Simulation summary

| crystal | space group | system | method | remark | calculated band gap [eV] | measured |
|---|---|---|---|---|---|---|
| NaAgSb2 (sodium silver antimonide) | P212121 | - | HSE06 | - | 0.56 | - |
| PuB2C | R-3m | - | r2SCAN | - | 0.00 | band gap = 0 eV (a metal, no gap) |
| Li4Fe2O5 (lithium iron oxide) | Cmmm | - | HSE06 | - | 3.44 | - |
| Ag2BeSiTe4 | I-4 | - | DD-r2SCANH with spin-orbit coupling | - | 1.63 | - |
| Sr5OSe4 | I4 | - | HSE06 | - | 3.30 | - |
| chalcopyrite LiInTe2 | I-42d | - | HSE06 | - | 2.30 | band gap = 1.5 eV (tetragonal, direct) |
| SrZnF4 (strontium zinc fluoride) | I41/a | +1% biaxial strain parallel to (100) | HSE06 | - | 7.55 | - |
| RbLiMgCl4 | I4mm | - | DD-r2SCANH | - | 7.61 | - |
| K3Mg2SbO6 | C2/m | - | HSE06 | - | 5.02 | - |
| PrCd3P3 (praseodymium cadmium phosphide) | P63/mmc | - | r2SCAN | 4f levels left out | 0.63 | - |
| NbB2 | Pmmn | - | HSE06 | - | 0.00 | NbB2 (phase not stated): band gap = 0 eV (metallic, no gap) |
| Ba3ZnIn3 | C2/m | - | r2SCAN | - | 0.00 | - |
| Tm5S7 (thulium sulfide) | C2/m | - | r2SCAN+rVV10 | 4f levels left out | 0.00 | - |
| CsSbS2 | P21/c | - | LDA | - | 1.63 | - |
| ordered Mg0.25Cd0.5Hg0.25S | Amm2 | - | PBEsol | - | 0.82 | - |
| PdAuSnSb (palladium gold tin antimonide) | P3m1 | - | HSE06 | - | 0.00 | - |